As measured, unstrained Mg2Si (Fm-3m) has a volume of 21.34 Å³/atom (diffraction). At the PET-OMAD-S (machine-learned potential) level, Mg2Si [Fm-3m] (+2% uniaxial strain along [111]) shows a volume of 21 Å³ per atom. According to WC+SOC, CuRh [P-3m1] has a theoretical band gap of 0.0 eV.